AlGaN2(10-10) contacted by HfRh was studied in r²SCAN with HSE06 band edges (remark: this method failed its lab check), where its electron barrier equals 1.51 eV and its hole barrier equals 2.67 eV.

Experiment gives C18H10F2N2O4 (P-1) at ambient pressure a volume of 10.92 Å³/atom (293 K, diffraction). Within HSE06+D3(BJ), triclinic C18H10F2N2O4 (space group P-1, triclinic) (under an applied pressure of 2 GPa) is found to have a volume of 9.1 Å³ per atom.

Within LDA, ZrIr2Ga (space group P4/mmm) is found to have a volume of 15.2 Å³ per atom.

monoclinic Hf4MnCuP2 (hafnium manganese copper phosphide) (space group Pm, monoclinic) was studied in r²SCAN, where its magnetisation equals 0.21 T and its spin polarisation at Fermi level equals 16 %.

LaEuH5 (space group I41md) was studied in r²SCAN, where its volume equals 12.4 Å³ per atom.

Within r²SCAN+rVV10, hexagonal GdBr2F (space group P63/mmc, hexagonal) is found to have a hole mass (in the ab plane) of 3.1 m_e and a hole mass (along c) of 0.49 m_e.

Within r²SCAN, Sc4BSb2 (space group I4/mmm) (-3% biaxial strain in the (100) plane, other dimensions held) is found to have a mean distance to the nearest neighbour of 2.428 Å, a shortest distance from B to its first shell of neighbours of 2.211 Å and a longest distance from B to its first shell of neighbours of 2.301 Å.

A V_Sr center in tetragonal ordered Sr0.5Ca0.5Se (space group P4/nmm, tetragonal) was studied in r²SCAN+rVV10 with HSE06 band edges, where its zero phonon line (electron capture at charge -1) equals 2.00 eV.